DFT results

Task: estimate the SCC-DFTB (tight binding) result for 4H-Ag in P63/mmc (-1.5% biaxial strain in the (0001) plane).
Answer: V/N 19 A^3/atom
Experiment gives unstrained Ag (P63/mmc) a volume of 18.04 Å³/atom (diffraction).

Task: estimate the r2SCAN result for cubic rubidium hexafluorogermanate (remark: doubtful).
Answer: V/N 17 A^3/atom
Experiment gives Rb2GeF6 (P63mc) a volume of 16.35 Å³/atom (diffraction).

Q: What does MACE-MPA-0 (machine-learned potential) give for fcc barium?
A: The V/N is 63 A^3/atom.
As measured, Ba (Im-3m) has a volume of 63.44 Å³/atom (300 K, diffraction).

Q: What does r2SCAN give for ScCoH3 in Cmcm?
A: The V/N is 8 A^3/atom.